DFT results

magnesium aluminum oxide spinel (MgAl2O4) by r2SCAN → V(300 K) 9.54 Å^3/atom, crystal density (300 K) 3.54 g/cm3, bulk modulus without zero-point or thermal effects 201 GPa, K(T = 0 K) 194 GPa, K(T = 300 K) 193 GPa, C_p(300 K) 116.2 J/(mol K); vs measured: volume 9.42 Å³/atom (diffraction), density 3.58 g/cm³ (spinel), bulk modulus 193 GPa (normal spinel, literature compression study), heat capacity 116 J/(mol K) (spinel, 288 to 319 K)
Sc3Ge in Pnma, No. 62 by PET-OMat, by thermodynamic integration → melting point predicted by a universal machine-learning interatomic potential 1090 K, heat of fusion by a universal potential 28.4 kJ/mol, solid-to-liquid volume change predicted by a foundation-model potential -0.8 %